formula  symmetry  case  measured  method  volume [Å³ per atom]
CZGeS  Ama2  -  -  r2SCAN  18.5
tuite (tricalcium orthophosphate)  -  -  volume 11.42 Å³/atom (diffraction)  r2SCAN  11.4
BaNi2S3  Cmcm  -  -  r2SCAN  20.9
tantalum digermanide  P6_222  -  volume 15.79 Å³/atom (diffraction)  r2SCAN  16.0
Ba2LaTaO6  Fm-3m  -  -  r2SCAN  16.4
ZnPd3F8  Cmmm  -  -  r2SCAN+rVV10  13.3
AgSr2LaSe4  P2/m  -  -  HISS  28.8
Li10Rh2H7  P-3m1  -  -  PBEsol  9.2
Pd3Ge  I4/mcm  at 9 GPa  -  PET-OMat-S (machine-learned potential)  14.5
Sc3Zn7Ga2  C2/m  -  -  r2SCAN  16.4
Ca2NiPdO6  R3  -  -  PET-MAD-S 1.6 (machine-learned potential)  11.9
LiZnGaSe3  Cm  -  -  r2SCAN+rVV10  22.7